First-principles data

| compound | symmetry | system | expt. | method | remark | result |
|---|---|---|---|---|---|---|
| MoB-type tungsten monoboride | - | - | band gap = 0 eV (a metal, no gap) | rSCAN | - | calculated energy gap 0.00 eV |
| TaC(100) (Fm3̄m)/Nb₃Al₂C(100) (P4₁32) | - | - | - | r²SCAN+rVV10 | - | work of separation 3.27 J/m²; smallest cross-interface atomic separation 2.03 Å; contact potential across the interface -0.36 eV |
| Cs₅SbSe₄Br₂ | Amm2, #38 | - | - | r²SCAN+rVV10 | - | calculated E_g (direct) 2.06 eV; calculated E_g^SOC 2.04 eV |
| Pb₂CrO₇Te | P2₁/c, #14 | - | - | r²SCAN | - | average volume per atom 16.4 Å^3/atom |
| Sn₄Sc₃Ba₂ | P2₁/c, #14 | - | - | r²SCAN | - | resistivity × MFP, worst axis 309 ×10⁻¹⁶ Ω m²; transport spin polarisation 48 % |
| huntite-type holmium aluminum borate | - | Mg substituting for Al | - | HSE06 | further charges may be stable; 4f levels left out | E(0/-) - E_VBM 0.84 eV; E_CBM - E(0/-) 6.69 eV |
| PtV₈Nb₃ | R3m, #160 | - | - | r²SCAN | - | Nb 4d projected DOS at the Fermi level (states/eV per Nb atom) 0.87; V 3d projected DOS at the Fermi level (states/eV per V atom) 0.87; Pt 5d projected DOS at the Fermi level (states/eV per Pt atom) 0.64 |
| ZnHgS₂ | P4̄m2, #115 | Cd substituting for Hg, on 1 of 8 sublattice sites | - | r²SCAN+rVV10 | - | substitution energy E_sub -1.16 eV |
| In₃PdMg₄ | P4/mmm, #123 | - | - | r²SCAN | - | bare Drude plasma energy 7.70 eV; lowest of the three principal unscreened plasma energies 6.51 eV; ħω of the lowest plasmon 11.73 eV; LSPR quality factor −ε′/ε″ (λ = 633 nm) 1.5; solar absorptance at zero transmittance 17 %; daylight transmittance of a 10 nm film 20 % |
| HZO | Pc, #7 | O interstitial adjacent to F substituting for O, modeled as an ordered alloy | - | r²SCAN | F_O–O_i(-1) has rearranged away from the named sites | binding energy (F(O)⁺ + Oᵢ²⁻ ⇌ (F(O)-Oᵢ)⁻, positive = bound) 0.97 eV |
| nitrosyl fluoride | P2₁2₁2₁, #19 | - | - | r²SCAN+rVV10 | - | second-order elastic constant C11 16.2 GPa; second-order elastic constant C12 5.6 GPa; second-order elastic constant C13 6.5 GPa; second-order elastic constant C22 21.4 GPa; second-order elastic constant C23 10.2 GPa; second-order elastic constant C33 19.7 GPa |
| Y2Cu3AuAl4 | P-4m2 | - | - | r²SCAN | - | ε_2 at 0.5 eV excluding the intraband (Drude) term 48; ε_2 at 0.75 eV excluding the intraband (Drude) term 42; ε_2 at 1 eV excluding the intraband (Drude) term 32; ε_2 at 1.25 eV excluding the intraband (Drude) term 20; ε_2 at 1.5 eV excluding the intraband (Drude) term 17; ε_2 at 2 eV excluding the intraband (Drude) term 7.7 |
| C₁₁H₁₇ClO₂ | P1̄, #2 | - | - | r²SCAN+rVV10 | - | carbon 2p occupation number per atom 2.9; centre of gravity of the occupied C 2p states with respect to the top of the valence band -4.62 eV; hydrogen 1s occupation number per atom 0.7; centre of gravity of the occupied H 1s states with respect to the top of the valence band -5.02 eV; oxygen 2p occupation number per atom 4.7; centre of gravity of the occupied O 2p states with respect to the top of the valence band -3.95 eV |
| Rb2NaHfOF5 | I4mm | - | - | r²SCAN | - | E_above_hull 17 meV per atom; cohesive energy per atom 5.00 eV/atom; crystallographic density D_x 4.91 g/cm³; formation energy E_f calculated with spin–orbit coupling (SOC) -3.384 eV/atom |
| GaMg₂AgTe₄ | I4̄2m, #121 | - | - | AFQMC on cohesion (with the RPA's size correction) | - | cohesive energy from auxiliary-field quantum Monte Carlo 3.00 eV/atom; ratio of the correlation contribution to the total cohesive energy 40 % |
| AuCuY₂ | P2₁/m, #11 | - | - | r²SCAN | - | shear modulus 17 GPa; Young's modulus 47 GPa |